We ran r2SCAN+rVV10 on Cu2MnSiTe4 (I-42m) and found that its Te 5s-band center vs. VBM (occupied states) is -11.75 eV, its number of 5p electrons per tellurium atom in filled states is 4.6 and its Te 5p-band center vs. VBM (occupied states) is -3.30 eV.
We ran r2SCAN on O$_8$Pb$_2$Sn$_3$ (C2/m) (cell parameters taken from Ca$_2$Sn$_3$O$_8$) and found that its avg. NN distance r$_{NN}$ is 2.081 Å and its average Pb-site bond length (6 nearest neighbors) is 2.484 Å.
We ran r2SCAN shifted to the HSE06 gap on La$_4$O$_7$Pd (C2/m) and found that its calculated energy difference ΔE (absorption onset minus band gap) is 0.38 eV, its optical absorption edge at 10 μm⁻¹ (direct transitions only) is 3.87 eV, its direct contribution to the absorption coefficient at 589 nm is 0.00 per μm and its ideal PCE at 0.5 μm absorber thickness (direct transitions only) is 5.8 %.
We ran r2SCAN with HSE06 band edges on Tm$_{Y}$ in S$_4$Y$_2$Zn (Pnma) (4a site at x = 0, y = 0, z = 0, growth conditions giving the lowest defect formation energy) and found that its ΔE$_f$(q = 0) with the Fermi energy at the VBM is 0.01 eV.
When Sr4MgGa2 (R-3m) is calculated with r2SCAN, the ħω_p (intraband, unscreened) is 2.01 eV, the lowest unscreened intraband plasma energy over electric-field directions is 1.95 eV, the lowest-energy plasmon is 10.03 eV, the solar absorptance α$_s$ (opaque) is 47 %, the VLT (10 nm film) is 30 % and the spectral width of the indefinite-permittivity range is 0.00 eV.
When CrPm$_6$S$_{14}$Si$_2$ (P1) is calculated with HSE06 (remark: 4f levels left out), the calculated E$_g$ is 1.55 eV.
We ran PBEsol+D3(BJ) on InLaLi$_4$ (Cmmm) (remark: doubtful: it includes the strain energy of another functional's geometry) and found that its formation enthalpy is -0.12 eV atom⁻¹.
When Cu$_3$K$_3$S$_8$Ta$_2$ (C2/c) is calculated with r2SCAN+rVV10, the elastic constant C$_{11}$ is 38.3 GPa, the elastic constant C$_{12}$ is 11.4 GPa, the elastic constant C$_{13}$ is 8.1 GPa, the elastic constant C$_{22}$ is 88.6 GPa, the elastic constant C$_{23}$ is 11.7 GPa and the elastic constant C$_{33}$ is 30.8 GPa.
When SiSeS (P21/c) (at 600 K) is calculated with r2SCAN+rVV10, the phonon thermal conductivity (κ$_{ph}$) is 1.5 W/m·K, the lattice contribution to thermal conductivity in the isotopically pure limit is 1.6 W/m·K, the lattice thermal conductivity κ$_L$ for 100 nm grains is 1.3 W/m·K, the phonon thermal diffusivity is 0.98 mm²/s, the volumetric heat capacity at constant volume is 1.58 MJ/(m³ K) and the mode-heat-capacity-weighted average anharmonic linewidth as a percentage of frequency is 2.4.
We ran PBEsol on AlBiO3 (C2/m) (+2% biaxial strain in the (001) plane) and found that its volume per atom is 12.4 Å^3/atom.
We ran r2SCAN on thortveitite (O$_7$Sc$_2$Si$_2$) (C2/m) (under an applied pressure of 2.5 GPa) and found that its volume per atom is 11.4 Å^3/atom. In experiments on O7Sc2Si2 (C2/m) at ambient pressure, the volume is 11.47 Å³/atom (diffraction).
When B$_2$CCo$_2$Pr (I4/mmm) is calculated with r2SCAN, the Fermi-level density of states is 0.34 per eV per atom.
We ran r2SCAN on Ga$_2$MgNiPd$_4$ (P4/mmm) and found that its size of the Ni NMR quadrupolar coupling C$_Q$ is 14.4 MHz, its highest nuclear quadrupole resonance frequency of nickel is 7.18 MHz, its zz component of the Pd electric-field-gradient tensor in its principal axis system is -5.57 ×10²¹ V/m², its (V$_{xx}$ − V$_{yy}$)/V$_{zz}$ at the Pd site is 0.75, its size of the Pd NMR quadrupolar coupling C$_Q$ is 88.9 MHz and its highest nuclear quadrupole resonance frequency of palladium is 24.5 MHz.
When Ga$_4$IrRh$_3$Y$_2$ (P$\bar{4}$m2) is calculated with r2SCAN, the absorption cross section per unit volume of a small sphere in water from 400 to 700 nm is 18 μm²/μm³ and the absorption cross section per unit volume of a small sphere in water from 700 to 1350 nm is 5.1 μm²/μm³.
We ran r2SCAN on Cu$_2$O$_3$Sn (Imm2) and found that its average Cu Bader charge is 0.71 e, its average Sn Bader charge is 2.27 e and its average O Bader charge is -1.23 e.
We ran r2SCAN+rVV10 with HSE06 band edges on rhombohedral Al$_4$C$_3$(0001) on top of rhombohedral MoS$_2$(0001) and found that its valence-band edge of Al$_4$C$_3$ above that of MoS$_2$ is 0.75 eV and its conduction-band edge of Al$_4$C$_3$ above that of MoS$_2$ is 1.48 eV.
When Cl$_4$CrIn$_2$ (I4/mmm) is calculated with r2SCAN+U+rVV10, the average In Bader charge is 0.83 e, the average Cr Bader charge is 1.37 e and the average Cl Bader charge is -0.76 e.
We ran r2SCAN on Ir$_3$RhSi$_4$Y$_2$ (P$\bar{4}$m2) and found that its volume per atom is 16.4 Å^3/atom.
When Ni$_2$RuTa (P4/mmm) is calculated with r2SCAN, the net magnetization is 0.14 μB/atom.
When AgLa$_5$Ru$_2$ (I4/mcm) is calculated with r2SCAN, the formation enthalpy is -0.30 eV atom⁻¹.
When CeCs$_2$Sc$_2$Se$_6$ (C2/m) is calculated with r2SCAN+rVV10, the rigidity modulus is 18.0 GPa, the E is 46.0 GPa, the Poisson's ratio σ is 0.27, the density is 4.55 g cm⁻³, the bulk modulus (K) is 33.9 GPa and the universal anisotropy index A^U is 0.91.
We ran r2SCAN on AsNTi$_3$ (Cmcm) and found that its ρ(300 K) is 45.1 micro-ohm cm.
We ran r2SCAN+rVV10 on cubic TiCoSb(110)/tetragonal ZnSnP$_2$(110) and found that its W$_{sep}$ is 2.63 J/m², its shortest distance across the interface is 2.17 Å and its interfacial dipole shift is -0.30 eV.
When NbPd$_3$ (P6$_3$/mmc) is calculated with r2SCAN, the ρλ along the worst axis is 24.1 ×10⁻¹⁶ Ω m².
We ran r2SCAN+SOC on Li4CoCrO6 (C2) and found that its m$_{orb}$(Co) for M ∥ b is 0.045 μ_B, its m$_{orb}$(Cr) for M ∥ b is -0.040 μ_B, its m$_{orb}$(Co) for M ∥ [0.53 0 1] is 0.039 μ_B and its m$_{orb}$(Cr) for M ∥ [0.53 0 1] is -0.035 μ_B.
We ran r2SCAN on CaMgMo2O8 (I-4m2) and found that its average Ca Bader charge is 1.64 e, its average Mg Bader charge is 1.81 e, its average Mo Bader charge is 2.71 e and its average O Bader charge is -1.11 e.
We ran isotropic Eliashberg theory in r2SCAN on Mg$_2$SrZn$_3$ (P6/mmm) (spin-orbit: if heavy) and found that its r2SCAN superconducting transition temperature from isotropic Eliashberg theory including any spin-orbit correction is 1.8 K.
We ran r2SCAN on B$_2$VW$_2$ (P4/mbm) and found that its real permittivity ε′ at 633 nm is 1.1 and its imaginary part of the relative permittivity at 633 nm is 26.
When Cd$_3$Cu$_2$Mn$_3$ (Immm) is calculated with PBEsol, the near-Fermi-level density of states (DOS, window half-width ≈ 0.2 eV) is 0.760 states/eV per atom, the spin polarisation in the vicinity of the Fermi level is -53.02 % and the maximum local spin moment is 3.556 μ_B.
We ran rVV10 on V$_{Ca}^{0}$ in Ca$_2$CdI$_6$ (C2/m) (27-atom host supercell) and found that its net spin magnetization integrated over the cell is 2 μ_B and its maximum local spin moment is 0.310 μ_B.
We ran HSE06+SOC on electrons in Au$_2$CaF$_{12}$ (C2) (remark: The electrons are so heavy that they may hop rather than move in bands, which the calculation assumes) and found that its highest power factor normalised by the relaxation time at 300 K is 9.4 ×10¹⁰ W/(m K² s).
We ran r2SCAN on CuHfMnSe$_4$ (Imma) and found that its Cu local moment is -0.10 μ_B, its Mn local moment is 4.04 μ_B and its Hf local moment is 0.04 μ_B.